- Tl₂ZnGeTe₄ (#121): r²SCAN shifted to the HSE06 gap + spin-orbit coupling calculated onset above band gap 0.39 eV, onset of direct absorption at 10 per μm 1.51 eV, direct absorption at 589 nm 27 per μm, efficiency of an ideal solar cell 0.5 μm thick by direct absorption 14.7 %
- K₂Pb₃(CO₃)₃F₂ (#194): r²SCAN+rVV10 volume 15 Å³ per atom [measured: volume = 14.87 Å³/atom (293 K, diffraction)]
- AgPdCrO₄ (#74), at 300 kelvin: r²SCAN+U cubic forces at classical thermal displacements percent of harmonic 15, four phonon percent of heat carrying phonons scattering 6, tunnelling percent of conductivity 4
- WO₂ (#19), temperature: 300, grain: 50: Boltzmann equation in PET-MAD, on a structure that the potential relaxed and DFT didn't share of the lattice thermal conductivity that is tunnelling between modes at 300 K by the Boltzmann equation in a learned potential 2.21 %, share of the heat-carrying phonons' scattering that is by four-phonon collisions at 300 K by the Boltzmann equation in a learned potential 1.4 %, free path beyond which half of the heat is carried at 300 K by the Boltzmann equation in a learned potential 132.5 nm, lattice thermal conductivity along a at 300 K by the Boltzmann equation in a learned potential 19.18 W/(m K), lattice thermal conductivity along b at 300 K by the Boltzmann equation in a learned potential 18.63 W/(m K), lattice thermal conductivity along c at 300 K by the Boltzmann equation in a learned potential 16.30 W/(m K)
- Zn3SiGe2P6 (C2): DFT-HSE06 transverse speed of sound in a polycrystal 3.752 km/s, elastic Debye temperature 458.4 K
- Ba₃P₆O₆N₈ (#147), Ba vacancy (VBa), lattice site 1a (0 0 0), host decomposition products as atomic reservoirs: r²SCAN with HSE06 band edges (remark: further charges may be stable) formation energy with Fermi level at valence band top (charge -1) 6.59 eV, formation energy with Fermi level at valence band top (charge -2) 7.56 eV
- Rb₂LiEuI₆ (#225): r²SCAN+rVV10 nearest neighbours (Li–I) 2.88 Å, nearest neighbours (Eu–I) 3.06 Å, nearest neighbours (Rb–I) 4.21 Å
- C8H7CuF3N4O4S (Cc): r²SCAN+rVV10 volume 10 Å³ per atom
- Zr₃Ta₂SiB₈ (0001) surface (#187): DFT-r2SCAN work function 5.1 eV
- BaNi₃FeO₈ (#12): r²SCAN+U and PBEsol+U static permittivity 13
- LiTl2AgS4 (I-4): r²SCAN + spin-orbit coupling valence spin splitting 0.00 meV, valence spin splitting coefficient α 0.14 eV Å, conduction spin splitting 0.00 meV
- Fe₄Rh₃Ir₉ (#111): DFT-r2SCAN largest atomic moment 3.23 μB, magnetisation 0.00 T, size of the spin polarisation at Fermi level 0.00 %, lead of parallel spins over the best other order -31 meV per magnetic atom